| Element | Electron affinity (kJ/mol) |
|---|---|
| nitrogen (N) | unbound |
| oxygen (O) | 141 |
| fluorine (F) | 328 |
| neon (Ne) | unbound |
| sodium (Na) | 53 |
| magnesium (Mg) | unbound |
| aluminum (Al) | 42 |
| silicon (Si) | 134 |
| phosphorus (P) | 72 |
| sulfur (S) | 200 |